Task: estimate the DFT (r2SCAN) result for NdRhGe (Pnma).
Answer: distance to the convex hull 7 meV atom⁻¹, density of states at the Fermi level 0.57 per eV per atom, unrenormalized Sommerfeld coefficient γ_0 4.05 mJ/(mol K²) and volumetric mass density 8.91 g/cm³

Task: estimate the r²SCAN+U result for ScWMoO₆ (P3̄1c).
Answer: constant-volume heat capacity at 50 K 18.9 J/(mol K), constant-volume heat capacity at 100 K 57.6 J/(mol K), constant-volume heat capacity at 200 K 127.8 J/(mol K), constant-volume heat capacity at 298 K 166.5 J/(mol K), constant-volume heat capacity at 600 K 206.1 J/(mol K) and constant-volume heat capacity at 1000 K 217.8 J/(mol K)

Task: estimate the DFT (r2SCAN) result for TiW (P2₁/m).
Answer: phonon entropy at 50 K 5.0 J/(mol K), phonon entropy at 100 K 19.8 J/(mol K), phonon entropy at 200 K 46.0 J/(mol K), phonon entropy at 298 K 64.2 J/(mol K), phonon entropy at 600 K 97.8 J/(mol K) and phonon entropy at 1000 K 123.2 J/(mol K)

Task: estimate the DFT (r2SCAN) result for Ru₂GeSi (P4/mmm).
Answer: distance to the convex hull 61 meV atom⁻¹, crystal binding energy relative to isolated atoms 5.69 eV per atom, density of states at the Fermi level 0.15 per eV per atom, unrenormalized Sommerfeld coefficient γ_0 1.36 mJ/(mol K²) and volumetric mass density 9.67 g/cm³

Q: What does DFT (r2SCAN) give for La₆Co₃Te (P2₁/m)?
A: The distance to the convex hull is 109 meV atom⁻¹, the crystal binding energy relative to isolated atoms is 4.32 eV per atom, the density of states at the Fermi level is 0.68 per eV per atom, the unrenormalized Sommerfeld coefficient γ_0 is 16.1 mJ/(mol K²), the volumetric mass density is 6.63 g/cm³ and the heat of formation with spin-orbit effects included is -0.312 eV per atom.

Task: estimate the PBEsol+DMFT result for NbTiN (P4/nmm).
Answer: coefficient of the T-linear term in the electronic heat capacity 3.657 mJ/(mol K²)

Task: estimate the r²SCAN+rVV10 result for CsRbTlBi (Imm2).
Answer: distance to the convex hull 12 meV atom⁻¹, crystal binding energy relative to isolated atoms 2.04 eV per atom, density of states at the Fermi level 0.14 per eV per atom, unrenormalized Sommerfeld coefficient γ_0 1.32 mJ/(mol K²), volumetric mass density 6.05 g/cm³ and heat of formation with spin-orbit effects included -0.443 eV per atom

Task: estimate the DFT (r2SCAN) result for Ni₃AuC (Pm3̄m).
Answer: distance to the convex hull 114 meV atom⁻¹, crystal binding energy relative to isolated atoms 4.89 eV per atom, density of states at the Fermi level 0.50 per eV per atom, unrenormalized Sommerfeld coefficient γ_0 5.90 mJ/(mol K²), volumetric mass density 11.56 g/cm³ and heat of formation with spin-orbit effects included 0.109 eV per atom

Task: estimate the r²SCAN+rVV10 result for Zn₂TeSe (P4̄m2).
Answer: phonon entropy at 50 K 22.8 J/(mol K), phonon entropy at 100 K 60.0 J/(mol K), phonon entropy at 200 K 116.4 J/(mol K), phonon entropy at 298 K 153.6 J/(mol K), phonon entropy at 600 K 222.0 J/(mol K) and phonon entropy at 1000 K 272.4 J/(mol K)

Task: estimate the DFT (r2SCAN) result for GdNi₅Si₃ (Pnma).
Answer: distance to the convex hull 0.0 meV atom⁻¹, crystal binding energy relative to isolated atoms 5.28 eV per atom, density of states at the Fermi level 0.46 per eV per atom, unrenormalized Sommerfeld coefficient γ_0 9.63 mJ/(mol K²) and volumetric mass density 7.66 g/cm³

Q: What does PBEsol+DMFT give for TaNi₃ (P6₃/mmc)?
A: The coefficient of the T-linear term in the electronic heat capacity is 6.692 mJ/(mol K²).

Q: What does PBEsol+DMFT give for WMo₂O₈ (P3̄m1) ((001) biaxial strain, ε_∥ = +3%, ε_⊥ = 0)?
A: The coefficient of the T-linear term in the electronic heat capacity is 11.47 mJ/(mol K²).

Task: estimate the DFT (r2SCAN) result for Zr6PdSn2 (P-62m).
Answer: distance to the convex hull 16 meV atom⁻¹, crystal binding energy relative to isolated atoms 5.50 eV per atom, density of states at the Fermi level 0.77 per eV per atom, unrenormalized Sommerfeld coefficient γ_0 16.29 mJ/(mol K²), volumetric mass density 7.44 g/cm³ and heat of formation with spin-orbit effects included -0.524 eV per atom

Task: estimate the DFT (r2SCAN) result for Y₅InGe₂ (I4/mcm).
Answer: distance to the convex hull 9 meV atom⁻¹, crystal binding energy relative to isolated atoms 4.64 eV per atom, density of states at the Fermi level 0.52 per eV per atom, unrenormalized Sommerfeld coefficient γ_0 9.76 mJ/(mol K²) and volumetric mass density 5.48 g/cm³

Task: estimate the DFT (r2SCAN) result for CaLaIn₂ (P4/mmm).
Answer: distance to the convex hull 13 meV atom⁻¹, crystal binding energy relative to isolated atoms 3.31 eV per atom, density of states at the Fermi level 0.57 per eV per atom, unrenormalized Sommerfeld coefficient γ_0 5.40 mJ/(mol K²) and volumetric mass density 5.73 g/cm³

Task: estimate the PBEsol+DMFT result for Ta₃NbZn₄ (I4mm).
Answer: coefficient of the T-linear term in the electronic heat capacity 17.696 mJ/(mol K²)

Task: estimate the PET-OMAD-S (machine-learned potential) result for Pb2GeSn (P-4m2).
Answer: lowest zone-centre optic mode frequency (negative when imaginary) 21.69 cm^-1, mean linear thermal expansivity at room temperature 4.025 ppm/°C, overall Grueneisen parameter (T = 300 K) 0.394, heat capacity at constant pressure (300 K) 97.36 J/(mol K) and entropy S at T = 298.15 K 198.04 J/(mol K)

Q: What does r²SCAN, harmonic, at constant volume give for PaCF (R-3m)?
A: The r²SCAN-calculated harmonic lattice heat capacity C_v at 298 K is 60.9 J/(mol K).

Q: What does DFT (r2SCAN) give for WMo₂Cr (P4/mmm)?
A: The distance to the convex hull is 128 meV atom⁻¹, the crystal binding energy relative to isolated atoms is 5.55 eV per atom, the density of states at the Fermi level is 0.46 per eV per atom, the unrenormalized Sommerfeld coefficient γ_0 is 4.36 mJ/(mol K²), the volumetric mass density is 12 g/cm³ and the heat of formation with spin-orbit effects included is 0.129 eV per atom.

Q: What does DFT (r2SCAN) give for Ca₂FeNi₃Ge₄ (P4̄m2)?
A: The distance to the convex hull is 49 meV atom⁻¹, the crystal binding energy relative to isolated atoms is 4.29 eV per atom, the density of states at the Fermi level is 0.48 per eV per atom, the unrenormalized Sommerfeld coefficient γ_0 is 11.4 mJ/(mol K²) and the volumetric mass density is 6.13 g/cm³.

Q: What does DFT (r2SCAN) give for Zr₅Ge₂Si₂ (Cmce)?
A: The distance to the convex hull is 25 meV atom⁻¹, the crystal binding energy relative to isolated atoms is 5.97 eV per atom, the density of states at the Fermi level is 0.62 per eV per atom, the unrenormalized Sommerfeld coefficient γ_0 is 13.14 mJ/(mol K²) and the volumetric mass density is 6.30 g/cm³.

Task: estimate the a learned potential, quasi-harmonic to first order, at constant pressure, on a structure that the potential relaxed and DFT didn't result for MgNi2In (Fm-3m).
Answer: MLIP-predicted specific heat at constant pressure at room temperature 96.0 J/(mol K)

Q: What does r²SCAN+rVV10 give for MgGa2SnAs4 (I-42m)?
A: The phonon entropy at 50 K is 33.6 J/(mol K), the phonon entropy at 100 K is 93.6 J/(mol K), the phonon entropy at 200 K is 196.0 J/(mol K), the phonon entropy at 298 K is 268.0 J/(mol K), the phonon entropy at 600 K is 401.6 J/(mol K) and the phonon entropy at 1000 K is 502.4 J/(mol K).

Q: What does DFT (r2SCAN) give for EuSnTeO₆ (P312)?
A: The phonon entropy at 50 K is 17.1 J/(mol K), the phonon entropy at 100 K is 54.0 J/(mol K), the phonon entropy at 200 K is 127.8 J/(mol K), the phonon entropy at 298 K is 190.8 J/(mol K), the phonon entropy at 600 K is 326.7 J/(mol K) and the phonon entropy at 1000 K is 436.5 J/(mol K).

Task: estimate the r²SCAN with the coupling to phonons result for Ca₃Ir₄Ge₄ (I4̄3m).
Answer: electronic specific heat coefficient γ calculated with r2SCAN 34.09 mJ/(mol K²)
Experimentally, it has a Sommerfeld coefficient of 25 mJ/(mol K²) (roughly, at low temperatures, from the heat capacity, on a polycrystal).

Task: estimate the DFT (r2SCAN) result for Sc₃PdGaAl₂Ge₂ (Amm2).
Answer: distance to the convex hull 6 meV atom⁻¹, crystal binding energy relative to isolated atoms 4.60 eV per atom, density of states at the Fermi level 0.40 per eV per atom, unrenormalized Sommerfeld coefficient γ_0 8.46 mJ/(mol K²) and volumetric mass density 5.40 g/cm³

Task: estimate the DFT (r2SCAN) result for La₂Pd₄SnGe₃ (P4̄m2).
Answer: distance to the convex hull 15 meV atom⁻¹, crystal binding energy relative to isolated atoms 4.78 eV per atom, density of states at the Fermi level 0.60 per eV per atom, unrenormalized Sommerfeld coefficient γ_0 14.1 mJ/(mol K²), volumetric mass density 8.52 g/cm³ and heat of formation with spin-orbit effects included -0.863 eV per atom

Task: estimate the DFT (r2SCAN) result for Ti₅ZnSb₃ (P6₃/mcm).
Answer: distance to the convex hull 0.0 meV atom⁻¹, crystal binding energy relative to isolated atoms 4.19 eV per atom, density of states at the Fermi level 0.46 per eV per atom, unrenormalized Sommerfeld coefficient γ_0 9.72 mJ/(mol K²), volumetric mass density 6.99 g/cm³ and heat of formation with spin-orbit effects included -0.577 eV per atom

Task: estimate the r²SCAN+rVV10 result for Ba₄IrSe (C2/m).
Answer: distance to the convex hull 90 meV atom⁻¹, crystal binding energy relative to isolated atoms 4.04 eV per atom, density of states at the Fermi level 0.51 per eV per atom, unrenormalized Sommerfeld coefficient γ_0 7.14 mJ/(mol K²), volumetric mass density 4.86 g/cm³ and heat of formation with spin-orbit effects included -0.820 eV per atom

Q: What does DFT (r2SCAN) give for Sc₂IrGa₃ (P6₃/mmc)?
A: The distance to the convex hull is 24 meV atom⁻¹, the crystal binding energy relative to isolated atoms is 4.78 eV per atom, the density of states at the Fermi level is 0.16 per eV per atom, the unrenormalized Sommerfeld coefficient γ_0 is 2.22 mJ/(mol K²), the volumetric mass density is 8.20 g/cm³ and the heat of formation with spin-orbit effects included is -0.829 eV per atom.

Q: What does PET-MAD, harmonic, on a structure that the potential relaxed and DFT didn't give for Ca₄Ga₅As (P3̄m1)?
A: The upper edge divided by lower edge of the lowest-frequency gap in the phonon spectrum computed with a machine-learning force field (1 without a gap) is 1.1, the zero-point vibrational energy (ZPVE) from a machine-learning interatomic potential is 27.4 meV atom⁻¹ and the vibrational contribution to the entropy at T = 298 K (ML potential) is 364 J/(mol K).

Task: estimate the r²SCAN+rVV10 result for BaSr₂As₆ (Cmmm).
Answer: distance to the convex hull 117 meV atom⁻¹, crystal binding energy relative to isolated atoms 3.57 eV per atom, density of states at the Fermi level 0.30 per eV per atom, unrenormalized Sommerfeld coefficient γ_0 6.30 mJ/(mol K²) and volumetric mass density 5.21 g/cm³